r²SCAN+D4 gives EuIrGe3 (I4mm) an elastic constant C33 of 180 GPa, an elastic constant C44 of 44.7 GPa and an elastic constant C66 of 46.6 GPa.
DFT (r2SCAN) gives beta-trimagnesium diarsenide a volume of 21.2 Å³/atom. Experimentally, Mg3As2 (Pn-3m) has a volume of 22.70 Å³/atom (diffraction).
DD-RSH-CAM gives a lithium-for-zinc substitution in ZnGaAlO4 (#74) (remark: further charges may be stable) a transition level above valence band (+1/0) of 1.59 eV, a transition level below conduction band (+1/0) of 5.19 eV, a transition level above valence band (0/-1) of 1.82 eV and a transition level below conduction band (0/-1) of 4.96 eV.
DFT (r2SCAN) gives Hf2Pd2In (P4/mbm) a states at the Fermi level per eV per atom of its element (Hf 5d) of 0.70, a states at the Fermi level per eV per atom of its element (Pd 4d) of 0.14, a states at the Fermi level per eV per atom of its element (In 5s) of 0.022 and a states at the Fermi level per eV per atom of its element (In 5p) of 0.27.